First-principles data

compound	symmetry	experiment	method	result
ZrScY2P4	P2/m	-	r²SCAN	shear modulus 73.7 GPa; Young's modulus 179 GPa; Poisson ratio 0.22; density 4.42 g/cm³; hydrostatic bulk modulus 106 GPa; universal anisotropy index 0.45
Al6ZrSc2	P6/mmm	-	r²SCAN	shear modulus 78.2 GPa; Young's modulus 185 GPa; Poisson ratio 0.19; density 3.50 g/cm³; hydrostatic bulk modulus 97.3 GPa; universal anisotropy index 0.12
t-HfO2	-	HfO2 (P21/c): shear modulus = 109.2 GPa (powder, sonic resonance at room temperature); HfO2 (monoclinic, P21/c): Young's modulus = 240 GPa (298 K)	r²SCAN	shear modulus 64 GPa; Young's modulus 173 GPa
Co5VTi4	P4/mmm	-	r²SCAN	shear modulus 91.3 GPa; Young's modulus 232 GPa; Poisson ratio 0.27; density 6.82 g/cm³; hydrostatic bulk modulus 169 GPa; universal anisotropy index 0.01
Mn2O(BO3)	P21/c	-	r2SCAN+U	shear modulus 54.6 GPa; Young's modulus 145 GPa; Poisson ratio 0.33; density 4.25 g/cm³; hydrostatic bulk modulus 134 GPa; universal anisotropy index 0.60
HfMn6Ge6	P6/mmm	-	r²SCAN	shear modulus 103 GPa; Young's modulus 250 GPa; Poisson ratio 0.22; density 8.59 g/cm³; hydrostatic bulk modulus 147 GPa; universal anisotropy index 0.21
Pb3Zr5S	P63/mcm	-	r²SCAN	shear modulus 64.3 GPa; Young's modulus 162 GPa; Poisson ratio 0.26; density 9.39 g/cm³; hydrostatic bulk modulus 113 GPa; universal anisotropy index 0.04
Ti7P4	C2/m	-	r²SCAN	shear modulus 88.1 GPa; Young's modulus 223 GPa; Poisson ratio 0.27; density 4.67 g/cm³; hydrostatic bulk modulus 159 GPa; universal anisotropy index 0.39
AlPr3N	Pm-3m	-	r2SCAN+rVV10	shear modulus 56.0 GPa; Young's modulus 136 GPa; Poisson ratio 0.22; density 6.06 g/cm³; hydrostatic bulk modulus 80.5 GPa; universal anisotropy index 0.11
VIn2F6	P21/c	-	r2SCAN+U	shear modulus 11.8 GPa; Young's modulus 29.8 GPa; Poisson ratio 0.26; density 4.26 g/cm³; hydrostatic bulk modulus 17.7 GPa; universal anisotropy index 1.3
Li5Ca3Zn2	P4/mbm	-	r²SCAN	shear modulus 8 GPa; Young's modulus 22 GPa
GaTiSi	Cmcm	-	r²SCAN	shear modulus 90 GPa; Young's modulus 219 GPa
Al5Fe	I4/mcm	-	r²SCAN	shear modulus 53.5 GPa; Young's modulus 135 GPa; Poisson ratio 0.26; density 3.37 g/cm³; hydrostatic bulk modulus 95.0 GPa; universal anisotropy index 0.55
Ca4PBr5	C2/m	-	r2SCAN+rVV10	shear modulus 16.3 GPa; Young's modulus 40.6 GPa; Poisson ratio 0.24; density 3.28 g/cm³; hydrostatic bulk modulus 25.8 GPa; universal anisotropy index 0.93
CuBaSe2	P4/nmm	-	r2SCAN+rVV10	shear modulus 20.6 GPa; Young's modulus 54.7 GPa; Poisson ratio 0.33; density 5.94 g/cm³; hydrostatic bulk modulus 52.8 GPa; universal anisotropy index 0.97
Zn11Ca	I41/amd	-	r²SCAN	shear modulus 55 GPa; Young's modulus 135 GPa